At the r2SCAN level, Ru3Ni2Al5 (P2/m) (+0.75% biaxial strain in the (001) plane) shows a cell length a of 6.521 angstrom, a unit cell dimension b of 3.045 angstrom, a unit cell dimension c of 6.458 angstrom, a crystallographic density D_x of 7.193 g/cm3, an average nearest-neighbor distance ⟨d_NN⟩ of 2.511 angstrom and a minimum first-shell distance around Ni of 2.509 angstrom.

In experiments on C14H12F4I2N2 (P21/c), a = 11.057, b = 5.703, c = 14.014 Å (123 K, X-ray diffraction, on the paper's own axes). According to HSE06+D3, C14H12F4I2N2 (P21/c) has a cell length a of 11.23 angstrom, a unit cell dimension b of 5.567 angstrom, a crystallographic density D_x of 2.195 g/cm3, an average nearest-neighbor distance ⟨d_NN⟩ of 1.267 angstrom and a lattice angle β of the conventional cell of 106.6 °.

At the r2SCAN level, silicon substituting for germanium in BiGeTe3 (P-1, triclinic) (1 out of 6) shows a cell length a of 4.280 angstrom, a unit cell dimension b of 6.189 angstrom, a unit cell dimension c of 12.21 angstrom, an average nearest-neighbor distance at the 6-coordinate dopant site of 2.928 angstrom and a change in average atomic volume of -0.326 %.

At the r2SCAN level, indium substituting for gallium in GaO6Sc3 (Cmc21, orthorhombic) (1 out of 4) shows a cell length a of 8.292 angstrom, a unit cell dimension b of 10.44 angstrom, a unit cell dimension c of 5.161 angstrom, an average nearest-neighbor distance at the 4-coordinate dopant site of 2.033 angstrom and a change in average atomic volume of 1.149 %.

At the PBEsol level, a thin film exposing the (11-20) face of Ga4N3P (film thickness ~8 Å, plane indexed on the ordered lattice) shows a cell length a of 5.761 angstrom, a unit cell dimension b of 11.27 angstrom, an average nearest-neighbor distance ⟨d_NN⟩ of 1.963 angstrom and a thickness between the outermost atoms of 8.149 angstrom.

At the r2SCAN level, Sr3Zn2Sn2 (Immm) (+3% biaxial strain in the (001) plane) shows a cell length a of 4.739 angstrom, a unit cell dimension b of 5.034 angstrom, a unit cell dimension c of 18.99 angstrom, a crystallographic density D_x of 4.626 g/cm3, an average nearest-neighbor distance ⟨d_NN⟩ of 2.956 angstrom and a minimum first-shell distance around Zn of 2.473 angstrom.

Experiment gives PtGe (Pnma) a = 5.732, b = 3.701, c = 6.088 Å (diffraction, on the paper's own axes). At the PBE level, MnP-type PtGe (Pnma) shows a cell length a of 5.820 angstrom, a unit cell dimension b of 3.758 angstrom and a unit cell dimension c of 6.182 angstrom.

At the r2SCAN level, aluminum substituting for silicon in Ag2CuS4Si (I-4, tetragonal) (1 out of 4) shows a cell length a of 5.584 angstrom, a unit cell dimension c of 10.39 angstrom, an average nearest-neighbor distance at the 4-coordinate dopant site of 2.244 angstrom and a change in average atomic volume of 0.598 %.

At the r2SCAN level, AsGa5N2P2 (Imm2, orthorhombic) (-2% uniaxial strain parallel to [010]) shows a cell length a of 3.654 angstrom, a unit cell dimension b of 3.580 angstrom, a unit cell dimension c of 25.22 angstrom, a crystallographic density D_x of 5.170 g/cm3, an average nearest-neighbor distance ⟨d_NN⟩ of 2.177 angstrom and a minimum first-shell distance around P of 2.296 angstrom.

According to r2SCAN, Cu2Ga2MgSc (P-3m1, trigonal) has a cell length a of 4.258 angstrom, a unit cell dimension c of 6.106 angstrom, a crystallographic density D_x of 5.815 g/cm3 and an average nearest-neighbor distance ⟨d_NN⟩ of 2.602 angstrom.

At the r2SCAN level, HfRh6Ga (P4/mmm) shows a cell length a of 5.482 angstrom, a unit cell dimension c of 3.843 angstrom, a crystallographic density D_x of 12.45 g/cm3 and an average nearest-neighbor distance ⟨d_NN⟩ of 2.694 angstrom.

When SrCO3 (Pnma) is measured, a = 5.11 Å (oP20, on the paper's own axes). At the BEEF-vdW level, strontianite (strontium carbonate) (Pnma, orthorhombic) shows a cell length a of 6.220 angstrom, a unit cell dimension b of 5.190 angstrom and a unit cell dimension c of 8.494 angstrom.

In the lab, TmPO4 (I41/amd) shows a = 6.822, c = 5.98 Å (zircon, powder XRD). At the PBE level, thulium orthophosphate (TmPO4) (I41/amd, tetragonal) shows a cell length a of 6.887 angstrom and a unit cell dimension c of 5.990 angstrom.

When NbFeSb (F-43m) is measured, a = 5.95 Å (half-Heusler). According to r2SCAN, NbFeSb (F-43m) has a cell length a of 5.923 angstrom, a crystallographic density D_x of 8.647 g/cm3, an average nearest-neighbor distance ⟨d_NN⟩ of 2.565 angstrom, a minimum first-shell distance around Nb of 2.565 angstrom and a longest Nb–neighbour distance in the first coordination sphere of 2.565 angstrom.

According to r2SCAN+rVV10, Pb substituting for W in 2H-WTe2 (P63/mmc) (1 in 8) has a cell length a of 3.604 angstrom, a unit cell dimension c of 14.36 angstrom, an average nearest-neighbor distance at the 6-coordinate dopant site of 3.022 angstrom and a change in average atomic volume of 4.806 %.

According to r2SCAN, Sb substituting for Sn (next to 1 Ge, 1 Si and 2 Sn) in Sn3Ge3Si2 (Pm) (1 in 12) has a cell length a of 7.330 angstrom, a unit cell dimension b of 4.210 angstrom, a unit cell dimension c of 14.02 angstrom, an average nearest-neighbor distance at the 4-coordinate dopant site of 2.702 angstrom and a change in average atomic volume of 0.444 %.

Measurements on C4H12I4N2 (P-1) find a = 6.519, b = 7.495, c = 8.131 Å (single crystal, 295 K, single-crystal X-ray diffraction, on the paper's own axes). At the HSE06 level, C4H12I4N2 (P-1, triclinic) (P = 6 GPa) shows a cell length a of 6.109 angstrom, a unit cell dimension b of 6.925 angstrom, a unit cell dimension c of 7.655 angstrom, a crystallographic density D_x of 3.867 g/cm3, an average nearest-neighbor distance ⟨d_NN⟩ of 1.352 angstrom and a minimum first-shell distance around C of 1.082 angstrom.

According to PBEsol, Ba2GeO6Sn (P4/mmm, tetragonal) has a cell length a of 4.038 angstrom, a unit cell dimension c of 8.009 angstrom, a crystallographic density D_x of 7.147 g/cm3, an average nearest-neighbor distance ⟨d_NN⟩ of 2.131 angstrom, a minimum first-shell distance around Ba of 2.781 angstrom and a longest Ba–neighbour distance in the first coordination sphere of 2.908 angstrom.

According to r2SCAN, Se4V5 (I4/m, tetragonal) (biaxially strained by +1.5% in the (001) plane) has a cell length a of 9.413 angstrom, a unit cell dimension c of 3.305 angstrom, a crystallographic density D_x of 6.472 g/cm3, an average nearest-neighbor distance ⟨d_NN⟩ of 2.508 angstrom, a minimum first-shell distance around V of 2.489 angstrom and a longest V–neighbour distance in the first coordination sphere of 2.685 angstrom.

According to r2SCAN, Ni substituting for V in Ta2VO6 (P42/mnm) (1 in 4) (remark: not the ground state) has a cell length a of 4.762 angstrom, a unit cell dimension c of 9.099 angstrom, an average nearest-neighbor distance at the 6-coordinate dopant site of 2.089 angstrom and a change in average atomic volume of -0.528 %.

According to r2SCAN, beryllium substituting for oxygen in tetragonal barium peroxide (1 out of 32) has a cell length a of 3.840 angstrom, a unit cell dimension c of 6.902 angstrom, a mean separation between the doped site and its nearest neighbour (NN) of 1.396 angstrom and a change in average atomic volume of 2.244 %.

In experiments on VOCl (Pmmn), a = 3.295 Å (powder X-ray Rietveld refinement, on the paper's own axes). At the r2SCAN0 level, vanadium(III) oxide chloride (VOCl) (Pmmn, orthorhombic) shows a cell length a of 3.306 angstrom, a unit cell dimension b of 3.744 angstrom and a unit cell dimension c of 8.238 angstrom.

According to r2SCAN, Ba4LaMg5 (P4/mmm, tetragonal) has a cell length a of 4.280 angstrom, a unit cell dimension c of 21.64 angstrom, a crystallographic density D_x of 3.392 g/cm3, an average nearest-neighbor distance ⟨d_NN⟩ of 3.679 angstrom and a shortest interatomic contact of 3.455 angstrom.

According to r2SCAN+D3(BJ), an isolated sheet of cadmium(II) bromide (CdBr2) (bilayer, 180° twist, Br on top of Cd) has a cell length a of 3.987 angstrom, an average nearest-neighbor distance ⟨d_NN⟩ of 2.788 angstrom, a thickness between the outermost atoms of 9.489 angstrom and a centre-to-centre interlayer spacing of 6.340 angstrom.

According to PBEsol, CoCu5Pd3 (Imm2) (at 10 GPa) has a cell length a of 3.463 angstrom, a unit cell dimension b of 7.907 angstrom, a unit cell dimension c of 7.796 angstrom, a crystallographic density D_x of 10.83 g/cm3, an average nearest-neighbor distance ⟨d_NN⟩ of 2.509 angstrom and a minimum first-shell distance around Pd of 2.531 angstrom.

Experiment gives Cu3Sn (Pmmn) a = 4.32, b = 5.49, c = 4.74 Å (diffraction, on the paper's own axes). Experiment gives unstrained Cu3Sn (orthorhombic Cu3Ti type, Pmmn) a density of 8.9 g/cm³. At the r2SCAN level, epsilon-Cu3Sn (Pmmn, orthorhombic) (biaxially strained by +1.6% in the (001) plane) shows a cell length a of 4.349 angstrom, a unit cell dimension b of 5.565 angstrom, a unit cell dimension c of 4.684 angstrom, a crystallographic density D_x of 9.063 g/cm3, an average nearest-neighbor distance ⟨d_NN⟩ of 2.610 angstrom and a minimum first-shell distance around Sn of 2.703 angstrom.

According to r2SCAN, AgCuPdS4 (Imma, orthorhombic) (P = 6 GPa) has a cell length a of 6.539 angstrom, a unit cell dimension b of 6.947 angstrom, a unit cell dimension c of 10.79 angstrom, a crystallographic density D_x of 5.506 g/cm3, an average nearest-neighbor distance ⟨d_NN⟩ of 2.317 angstrom and a minimum first-shell distance around Ag of 2.378 angstrom.

At the r2SCAN level, Zr3Co4Ge4 (Immm) (-1.6% biaxial strain in the (001) plane) shows a cell length a of 3.768 angstrom, a unit cell dimension b of 6.481 angstrom, a unit cell dimension c of 13.02 angstrom, a crystallographic density D_x of 8.357 g/cm3, an average nearest-neighbor distance ⟨d_NN⟩ of 2.462 angstrom and a minimum first-shell distance around Ge of 2.344 angstrom.

At the HSE06+D3 level, GeH3BCl5NSi (P21/m) (at 1 GPa) shows a cell length a of 7.391 angstrom, a unit cell dimension b of 6.808 angstrom, a unit cell dimension c of 9.077 angstrom, a crystallographic density D_x of 2.225 g/cm3, an average nearest-neighbor distance ⟨d_NN⟩ of 1.680 angstrom and a minimum first-shell distance around Si of 1.709 angstrom.

At the PBEsol level, nitrogen substituting for oxygen (site 6 of 8) in stannic oxide (SnO2) (P1, triclinic) (with 12.5% nitrogen) shows a cell length a of 5.747 angstrom, a unit cell dimension b of 8.623 angstrom, a unit cell dimension c of 8.162 angstrom, an average nearest-neighbor distance at the 2-coordinate dopant site of 2.078 angstrom and a change in average atomic volume of 0.686 %.

Experiment gives RbAuI3 (C2/m) a = 13.447, b = 7.873, c = 8.767 Å (single crystal, 200 K, single-crystal X-ray diffraction, on the paper's own axes). At the HSE06+D3 level, RbAuI3 (C2/m) shows a cell length a of 13.096 angstrom, a unit cell dimension b of 7.745 angstrom, a unit cell dimension c of 8.607 angstrom and a unit cell parameter beta of 118.61 °.

In experiments on Ba3MgNb2O9 (P-3m1), a = 5.775, c = 7.088 Å (diffraction). According to HSE06, Ba3MgNb2O9 (P-3m1) has a cell length a of 5.770 angstrom and a unit cell dimension c of 7.083 angstrom.